{"formula": "Ti5Te4 (tetragonal, I4/m, 18 atoms per cell)", "source": "measured", "volume of the conventional unit cell [Å³]": 389.7}
{"formula": "Pr5C2Br9 (P21/c, Z = 4, diffraction)", "source": "measured", "volume of the conventional unit cell [Å³]": 1888}
{"formula": "SiO2 (β-quartz, P6222, 9 atoms per cell, high-temperature phase)", "source": "measured", "volume of the conventional unit cell [Å³]": 117.9}
{"formula": "YGa2 (P6/mmm, Z = 1)", "source": "measured", "volume of the conventional unit cell [Å³]": 62.63}
{"formula": "Li15Si4 (I-43d, Z = 4, 123 K, diffraction)", "source": "measured", "volume of the conventional unit cell [Å³]": 1202}
{"formula": "BaSm2CuO5 (Pnma, 36 atoms per cell, diffraction)", "source": "measured", "volume of the conventional unit cell [Å³]": 519}
{"formula": "CsSn2Br5 (I4/mcm, Z = 4, powder, 295 K, synchrotron XRD)", "source": "measured", "volume of the conventional unit cell [Å³]": 1106}
{"formula": "NdTe2Se (Cmcm, 16 atoms per cell, diffraction)", "source": "measured", "volume of the conventional unit cell [Å³]": 452.9}